Simulation summary

At the r²SCAN level, AgMnSe₂ [P3m1] shows an energy of formation of -0.50 eV/atom.
According to r2SCAN+rVV10, Rb₃SmDy₂Se₆ [C2/m] has an energy of formation of -2.04 eV/atom.
According to r²SCAN, Cu₅Zn₂ [C2/c] has an energy of formation of -0.07 eV/atom.
According to vdW-DF-cx, TaNb2Au3 [P4/mmm] (remark: doubtful: it includes the strain energy of another functional's geometry) has an energy of formation of -0.09 eV/atom.
At the r²SCAN level, Ca3ZnN2O [P4/mmm] shows an energy of formation of -1.55 eV/atom.
According to r²SCAN, BaYb2CuO5 [Pnma] has an energy of formation of -2.76 eV/atom.
According to r²SCAN, LiSm₂YTe₅ [Immm] has an energy of formation of -1.41 eV/atom.
At the r²SCAN level, Ba₂NF [R-3m] shows an energy of formation of -1.91 eV/atom.
According to r2SCAN+U, Mg₄VO₅ [I4/mmm] has an energy of formation of -2.85 eV/atom.
At the MS2 level, A15 Nb₃Pb shows an energy of formation of 0.01 eV/atom. In the lab, it shows a formation enthalpy of -41.6 kJ/mol (high-temperature direct synthesis calorimetry).
At the GGA-PBEsol level, ordered Mg₀.₄Zn₀.₆Se₀.₆Te₀.₄ [Cm] shows an energy of formation of -0.73 eV/atom.
At the r²SCAN level, Sr₄Au₉Al₁₃ [P-6m2] shows an energy of formation of -0.64 eV/atom.
According to r²SCAN, MgPt2Zn [P4/mmm] has an energy of formation of -0.78 eV/atom.
At the AM05 level, Sr₂Mg₄Pt₂SnPb [Amm2] (remark: doubtful: it includes the strain energy of another functional's geometry) shows an energy of formation of -0.50 eV/atom.
At the BLYP level, V₂CoNi₂Si₄ [P3m1] (remark: doubtful: it includes the strain energy of another functional's geometry) shows an energy of formation of -0.06 eV/atom.
According to r²SCAN, Ta₂W₃Ni₄ [I4mm] has an energy of formation of -0.14 eV/atom.